Calculated properties

With r2SCAN, we obtain for a neutral vacant Ni site in MnP-type nickel germanide (at the Ni-rich extreme) a formation energy without structural relaxation of 1.49 eV and a change in net magnetisation of 0.0 μB.
With r2SCAN, we obtain for NbPdAl₂ (P4/mmm) an unsigned quadrupole coupling constant (QCC) of Pd of 88.8 MHz, a frequency of the uppermost Pd NQR line of 26.6 MHz, an electric field gradient (EFG) Vzz at aluminum nuclei of -1.03 ×10²¹ V/m², an EFG asymmetry (Al) of 0.00, an unsigned quadrupole coupling constant (QCC) of Al of 3.65 MHz and a frequency of the uppermost Al NQR line of 1.09 MHz.
Calculations on Pt5Zn2Al (Pbam) with r2SCAN yield an electronic density of states N(EF) with SO coupling of 0.36 per eV per atom and an E_coh with spin-orbit coupling of 4.67 eV/atom.
With r2SCAN, we obtain for Na₄B₂O₅ (C2/c) a mean atomic volume of 11.2 Å³/atom. In experiments on Na4B2O5 (C2/c), the volume is 11.42 Å³/atom (diffraction).
With r2SCAN+rVV10, we obtain for C₁₆H₁₆I₂O₁₄Zn₂ (C2) a number of 2p electrons per oxygen atom in filled states of 4.9, a barycentre of the filled part of the O 2p band referenced to the valence band edge Ev of -3.77 eV, a number of 5p electrons per iodine atom in filled states of 4.9 and a barycentre of the filled part of the I 5p band referenced to the valence band edge Ev of -1.31 eV.
Calculations on a (001)-oriented surface of Pm₃Ag₂ (P4/mmm) with r2SCAN yield a surface energy of 0.91 J/m2.
Calculations on ScHf3Mo8 (R3m) with r2SCAN yield a L* (CIELAB colour) of 85, a CIELAB a* of -3, a CIELAB yellow-blue coordinate b* of 3 and a CIELAB chroma C* of 4.
With r2SCAN, we obtain for ScTiO (P4/nmm) a magnetic moment of 0.00 μ_B/atom.
With r2SCAN+rVV10 with HSE06 band edges, we obtain for interstitial Se in BaB2Se4 (Cc) a photoluminescence linewidth at room temperature for recombination of a conduction-band electron with the defect in charge state +2 of 0.52 eV.
With SevenNet-0 (machine-learned potential), we obtain for Ba₂MgTe₂F₂ (P4̄m2) a bulk modulus B of 38 GPa.
With r2SCAN, we obtain for KPb₂F₅ (Cmcm) an energy spacing of the two uppermost valence bands of 0.15 eV.
Calculations on CdSbAt (P2₁/m) with r2SCAN+rVV10 yield a second-order elastic constant C44 of 15.0 GPa, a second-order elastic constant C55 of 7.6 GPa, a second-order elastic constant C66 of 7.0 GPa, a second-order elastic constant C15 of -6.5 GPa, a second-order elastic constant C25 of -3.6 GPa and a second-order elastic constant C35 of -4.4 GPa.
With r2SCAN, we obtain for TiTaP2 (P-3m1) an unsigned quadrupole coupling constant (QCC) of Ta of 1521 MHz, a frequency of the uppermost Ta NQR line of 326 MHz, an electric field gradient (EFG) Vzz at phosphorus nuclei of 0.26 ×10²¹ V/m² and an EFG asymmetry (P) of 0.00.
Calculations on LaHfN₂ (R3̄m) with r2SCAN (remark: metallic, and in good metals electrons carry most of the heat) yield an electronic contribution to the thermal conductivity at room temperature (Wiedemann–Franz law) of 34 W/(m·K), a K/G of 1.56, a longitudinal sound velocity vL of 6.00 km/s, a shear wave velocity of 3.53 km/s, a mean sound speed of 3.91 km/s, a Debye temperature of 480 K and a minimum lattice thermal conductivity of 1.2 W/(m·K).
With r2SCAN+rVV10, we obtain for Ba₂LaYSe₄ (P2/m) a number of 5p electrons per barium atom in filled states of 6.0, a normalized first moment of the occupied Ba 5p projected density of states about EF of -14.43 eV, a number of 5d electrons per lanthanum atom in filled states of 2.1, a number of 4f electrons per lanthanum atom in filled states of 0.2, a normalized first moment of the occupied La 4f projected density of states about EF of -2.89 eV and a number of 4d electrons per yttrium atom in filled states of 2.0.
With r2SCAN with HSE06 band edges, we obtain for a Cl atom occupying an O lattice site in silver selenite (Ag₂SeO₃) (P2₁/c) (4e (0.27, 0.53, 0.31)) a (+1/0) thermodynamic transition level above the valence band edge of 1.69 eV, a (+1/0) thermodynamic transition level below the conduction band edge of 1.65 eV, a (0/-1) thermodynamic transition level above the valence band edge of 2.15 eV and a (0/-1) thermodynamic transition level below the conduction band edge of 1.20 eV.
Calculations on Fe₂SnP (Pmmn) with r2SCAN yield a second-order elastic constant C11 of 115 GPa, a second-order elastic constant C12 of 64.4 GPa, a second-order elastic constant C13 of 56.8 GPa, a second-order elastic constant C22 of 193 GPa, a second-order elastic constant C23 of 61.5 GPa and a second-order elastic constant C33 of 178 GPa.
With vdW-DF2, we obtain for Mg₂Pt₄Ag₂B (I4/mmm) a ΔHf of -0.49 eV/atom.
Calculations on C14H9MnO7 (P-1) with r2SCAN+rVV10 yield an electric field gradient (EFG) Vzz at manganese nuclei of 7.14 ×10²¹ V/m², an EFG asymmetry (Mn) of 0.50, an unsigned quadrupole coupling constant (QCC) of Mn of 57.0 MHz and a frequency of the uppermost Mn NQR line of 16.4 MHz.
Calculations on monoclinic nickel diphosphide (C2/c) (-1.5% equibiaxial strain in (010)) with r2SCAN yield a mean atomic volume of 14.3 Å³/atom. Experimentally, unstrained NiP2 (C2/c) has a volume of 14.59 Å³/atom (diffraction).
Calculations on AgCuTiTe₃ (C2/m) with r2SCAN + spin-orbit coupling (remark: The undoped crystal's own electrons and holes change the coefficient by 10 μV/K or more up to 10¹⁹ per cm³ at 300 K, up to 10²⁰ at 600 K and up to 10²⁰ at 900 K, and the second set's often at heavier doping and lower temperature too. Those values hang on the gap, and on giving electrons and holes the same relaxation time. r2SCAN usually makes a gap too narrow. HSE06 gives these bands a gap of 0.46 eV) yield an intrinsic Seebeck coefficient along the direction of highest electrical conductivity at room temperature of 15 μV K⁻¹, an intrinsic Seebeck coefficient along the direction of highest electrical conductivity at 600 K of 1 μV K⁻¹, an intrinsic Seebeck coefficient along the direction of highest electrical conductivity at 900 K of 31 μV K⁻¹, a zero-doping Seebeck coefficient at room temperature in the second most conductive principal direction of 195 μV K⁻¹, a zero-doping Seebeck coefficient at 600 K in the second most conductive principal direction of 100 μV K⁻¹ and a zero-doping Seebeck coefficient at 900 K in the second most conductive principal direction of 59 μV K⁻¹.
Calculations on chalcopyrite zinc tin nitride with r2SCAN yield a ρ of 6.534 g/cm³, an average nearest-neighbour interatomic distance of 2.057 Å, an a-axis length of 4.745 Å, a lattice parameter c of 9.575 Å and a N-site bond length averaged over the 4 nearest neighbours of 2.061 Å.
With r2SCAN, we obtain for YbRh6As4 (P-6m2) an imaginary part of the dielectric constant due to interband transitions at 0.5 eV of 60, an imaginary part of the dielectric constant due to interband transitions at 0.75 eV of 31, an imaginary part of the dielectric constant due to interband transitions at 1 eV of 25, an imaginary part of the dielectric constant due to interband transitions at 1.25 eV of 23, an imaginary part of the dielectric constant due to interband transitions at 1.5 eV of 21 and an imaginary part of the dielectric constant due to interband transitions at 2 eV of 20.
With HSE06, we obtain for HfRh₂Ga (I4/mmm) a lowest q = 0 optical phonon frequency ν_opt (minus sign if imaginary) of 139.4 cm⁻¹.